Calculated properties

When tetragonal As4La2Pt3Ru (P-4m2) is calculated with r²SCAN, the V/N is 19.4 Å³/atom.

We ran PBEsol on hexagonal Cd3LaPd2 (P6/mmm) and found that its V/N is 20.9 Å³/atom.

When orthorhombic N3O2Sc5 (Immm) is calculated with r²SCAN, the V/N is 11.2 Å³/atom.

We ran PET-OMat-S (machine-learned potential) on tetragonal MnNd2ReSn2 (P-4m2) and found that its V/N is 24.3 Å³/atom.

We ran r²SCAN on monoclinic Ag4YZn (C2/m) and found that its V/N is 19.1 Å³/atom.

We ran r²SCAN on Sc2YN3 (P21/m) and found that its V/N is 12.5 Å³/atom.

Experimentally, Cu (Fm-3m) has a volume of 11.81 Å³/atom (diffraction). We ran r2SCAN+D3(BJ) on fcc copper and found that its V/N is 11.2 Å³/atom.

We ran r²SCAN on La3Co3Sb (P21/m) and found that its V/N is 24.9 Å³/atom.

Experiment gives ZnS (P63mc) a volume of 19.81 Å³/atom (diffraction). We ran r²SCAN on wurtzite zinc sulphide and found that its V/N is 19.6 Å³/atom.

We ran r²SCAN on orthorhombic CaCo2NSb (Cmcm) and found that its V/N is 15.6 Å³/atom.

We ran r²SCAN on trigonal HfN3TiZr (P-3m1) and found that its V/N is 11.1 Å³/atom.

When Rb2NpBr4Cl2 (C2/m) is calculated with r2SCAN+rVV10, the V/N is 33.1 Å³/atom.

When Ti3PtP2 (Pm) is calculated with r2SCAN+rVV10, the V/N is 15.7 Å³/atom.

When IrInGa2 (Cmcm) is calculated with r²SCAN, the V/N is 17.6 Å³/atom.

We ran AM05 on rhombohedral Pd3Zn (R-3m) and found that its V/N is 14.2 Å³/atom.

We ran OFR2 on orthorhombic H2PtRb (Cmcm) and found that its V/N is 19.6 Å³/atom.

When Rb3NbO4 (Pnma) is calculated with HSE06, the V/N is 22.3 Å³/atom.

Experimentally, SrTiO3 (Pm-3m) has a volume of 11.91 Å³/atom (diffraction). We ran BEEF-vdW on cubic SrTiO3 (Pm-3m) and found that its V/N is 12.3 Å³/atom.

We ran PBEsol on tetragonal Al2CuRu (P4/mmm) (1 + 1 superlattice) and found that its V/N is 13.1 Å³/atom.

When orthorhombic Al2As3In2P (Cmm2) (+3% biaxial strain in the (001) plane) is calculated with PBEsol, the V/N is 25.3 Å³/atom.

When MgBe2P2 (P-3m1) is calculated with r²SCAN, the V/N is 14.3 Å³/atom.

When orthorhombic Ag2S2SeTe (Cmc2_1) is calculated with PBEsol, the V/N is 25.4 Å³/atom.

When tetragonal HfK2MgTe4 (I-42m) is calculated with r²SCAN, the V/N is 35.2 Å³/atom.

When Mg2ZnO3 (Cc) is calculated with r²SCAN, the V/N is 11.8 Å³/atom.